Within r2SCAN meta-GGA, hexagonal HfRuSn [P-62m, no. 189] is found to have an electrons per atom (filled shells, Sn 5p) of 2.8 and a band centre from the Fermi level (filled shells, Sn 5p) of -3.57 eV.
Electrons in M'-YTaO4 [P2/c] was studied in r2SCAN+SOC, where its Seebeck coefficient at 900 K (doping 1e+18 per cm³) equals -775 μV/K, its Seebeck coefficient at 900 K (doping 1e+19 per cm³) equals -577 μV/K, its Seebeck coefficient at 900 K (doping 1e+20 per cm³) equals -380 μV/K and its Seebeck coefficient at 900 K (doping 1e+21 per cm³) equals -189 μV/K.
Within r2SCAN+rVV10, RbPSe3 [P3121] is found to have a mean electron mass of 0.52 m_e.
Within r2SCAN meta-GGA, a (100)-oriented surface of orthorhombic TiCuGe [Pnma, no. 62] (terminated by Ti over Cu) is found to have a surface energy of 1.99 J/m2.
Within r2SCAN+rVV10, Fm-3m SrF2(110) on Pm-3m ScF3(110) is found to have a work of separation of 1.33 J/m², a shortest distance across of 2.11 Å and an interface dipole of -4.92 eV.
Within HSE06 hybrid DFT, tetragonal YNbSe₄ [I4₁/a, no. 88] (at 6 gigapascals) is found to have a change in volume of -8.211 %.
tetragonal NdBi₂CuO₄Cl₂ [I-4m2, no. 119] was studied in HSE06 hybrid DFT, where its energy of formation equals -1.73 eV/atom.
Within r2SCAN+U+rVV10, Bi2MnCl8 [C2/m] is found to have an energy above hull of 15 meV/atom, a density of 4.53 g/cm³ and a formation energy with spin-orbit coupling of -1.182 eV/atom.
Within DFT (PBEsol), hexagonal Rb₂Ga₂SiGe [P-6m2, no. 187] (remark: doubtful: the gap is so narrow that the bands may be crossed or inverted) is found to have a computed band gap of 0.05 eV.
tetragonal WRh₉Ga₂ [P4/mmm, no. 123] was studied in r2SCAN meta-GGA, where its nearest neighbours (Rh–Ga) equals 2.66 Å, its nearest neighbours (Rh–Rh) equals 2.67 Å and its nearest neighbours (W–Rh) equals 2.67 Å.
rhombohedral BiFeO₃ [R3m, no. 160] was studied in r2SCAN+U, where its highest mode slope equals 6.1 cm-1/GPa, its highest mode Gruneisen parameter equals 1.00, its least Gruneisen parameter of modes from 50 cm-1 equals -0.9 and its bulk modulus equals 101 GPa. When BiFeO3 (R3c) is measured, the bulk modulus is 100 GPa (powder, synchrotron XRD in a diamond anvil cell at room temperature).
Within r2SCAN meta-GGA, hexagonal Sc₃Ni₂Ga₃ [P-62m, no. 189] is found to have a width of hyperbolic range of 0.00 eV and a mean interband ε2 from 800 to 2500 nm of 40.
A dilute Sn dopant in orthorhombic AgAu₂ [Immm, no. 71] was studied in r2SCAN meta-GGA (remark: it replaces Ag), where its heat of solution at saturation equals 0.38 eV and its change of volume equals 5.3 Å³ per solute atom.
tetragonal YFeNiGe₂ [I-4m2, no. 119] was studied in r2SCAN meta-GGA, where its resistivity times mean free path along worst axis equals 25.8 ×10⁻¹⁶ Ω m².
CaMg5Ga2 [Immm] was studied in r2SCAN meta-GGA, where its states at the Fermi level per eV per atom of its element (Ca 3d) equals 0.40, its states at the Fermi level per eV per atom of its element (Ga 4s) equals 0.032 and its states at the Fermi level per eV per atom of its element (Ga 4p) equals 0.60.
Within BLYP, CoAgTe4 [P2/m] (at 1 GPa) is found to have a lowest optical phonon at the zone centre (negative if imaginary) of 64.19 cm⁻¹.
orthorhombic Mg₃Pt₄Ge₄ [Immm, no. 71] was studied in r2SCAN meta-GGA, where its field gradient Vzz (Ge) equals -7.94 ×10²¹ V/m², its field gradient's asymmetry (Ge) equals 0.65, its quadrupole coupling size (Ge) equals 37.6 MHz and its highest NQR line (Ge) equals 6.05 MHz.
Within HSE06 hybrid DFT, O-site Cl in rhombohedral In₃GaO₆ [R-3, no. 148] (18f (0.02, 0.2, 0.4)) is found to have a transition level above valence band (+1/0) of 2.97 eV and a transition level below conduction band (+1/0) of 0.02 eV.
hexagonal Ti₃TaAl₂N₂ [P-6m2, no. 187] was studied in optB88-vdW (remark: doubtful: it includes the strain energy of another functional's geometry), where its energy relative to the P3m1 order equals 4.435 meV/atom.
Within r2SCAN+rVV10, AuSb2Te [R-3m] (remark: metallic, and in good metals electrons carry most of the heat) is found to have a bulk over shear modulus of 3.59, a longitudinal sound speed of 3.35 km/s, a transverse sound speed of 1.51 km/s, a mean sound speed of 1.70 km/s, a Debye temperature of 171 K and a minimum lattice thermal conductivity of 0.40 W/(m K).
orthorhombic MgSn₂O₅ [Cmcm, no. 63] (T/K = 600) was studied in r2SCAN meta-GGA, where its lattice thermal conductivity equals 4.9 W/(m K), its isotopically pure lattice thermal conductivity equals 4.9 W/(m K), its lattice thermal conductivity in 100 nm grains equals 3.3 W/(m K), its lattice thermal diffusivity equals 1.7 mm²/s, its isochoric heat capacity equals 2.94 MJ/(m³ K) and its heat capacity weighted anharmonic linewidth percent of frequency equals 5.3.
Within r2SCAN meta-GGA, monoclinic Ba₂MgGa₂P₄ [C2/m, no. 12] is found to have a gap slope with pressure of -16.9 meV/GPa, a computed gap slope with log volume of 0.88 eV, a computed least direct gap slope with log volume of -1.04 eV and a hydrostatic bulk modulus of 52.0 GPa.
Within r2SCAN+SOC, BaPtS6 [P-1] is found to have a valence spin splitting of 0.00 meV, a valence spin splitting coefficient α of 0.00 eV Å, a conduction spin splitting of 0.00 meV and a conduction spin splitting coefficient α of 0.00 eV Å.
Within r2SCAN+rVV10, CsAg2Br2F [P21/m] is found to have an electron mass (at 19° from the normal to the ab plane) of 0.32 m_e, an electron mass (at 19° from a) of 0.34 m_e and an electron mass (along b) of 0.39 m_e.
tetragonal SrPt₂CuGa [I-4m2, no. 119] was studied in r2SCAN meta-GGA, where its colour CIELAB (L*) equals 76, its colour CIELAB (a*) equals 0.00, its colour CIELAB (b*) equals -1 and its colour CIELAB (C*) equals 1.
monoclinic Y₂Sc₃N₅ [C2/m, no. 12] was studied in r2SCAN+rVV10 (remark: doubtful: it includes the strain energy of another functional's geometry), where its energy of formation equals -2.16 eV/atom.
triclinic SrV₃(BO₃)₄ [P1, no. 1] was studied in r2SCAN+U, where its mean Bader basin volume (Sr) equals 15.6 Å³, its mean Bader basin volume (V) equals 7.6 Å³, its mean Bader basin volume (B) equals 1.5 Å³ and its mean Bader basin volume (O) equals 13.2 Å³.
Within r2SCAN+rVV10, InSbBr6 [C2] is found to have a bulk modulus of 14 GPa.
tetragonal Mg₂SnGeAs₄ [I-4, no. 82] was studied in DFT (PBEsol), where its mean electron mass equals 0.06 m_e.
Within PET-OMAD-S (machine-learned potential), monoclinic CuRu₅Pt₂Zn₂ [C2, no. 5] (remark: doubtful: the cell and its end members may not have kept one structure) is found to have an energy of mixing from Cu3PtZn and Ru3PtZn in the C2/c structure of 88.24 meV/atom.
monoclinic Y₃Ag₂In₄ [C2/m, no. 12] was studied in r2SCAN meta-GGA, where its elastic constant (C11) equals 124 GPa, its elastic constant (C12) equals 52.7 GPa, its elastic constant (C13) equals 35.9 GPa, its elastic constant (C22) equals 135 GPa, its elastic constant (C23) equals 47.0 GPa and its elastic constant (C33) equals 112 GPa.
monoclinic CsPaOBr₄ [C2/m, no. 12] was studied in r2SCAN shifted to the HSE06 gap+SOC, where its onset of direct absorption at 1 per μm equals 3.73 eV, its computed onset above band gap equals 0.27 eV, its onset of direct absorption at 10 per μm equals 4.22 eV, its direct absorption at 589 nm equals 0.00 per μm and its efficiency of an ideal solar cell 0.5 μm thick by direct absorption equals 0.4 %.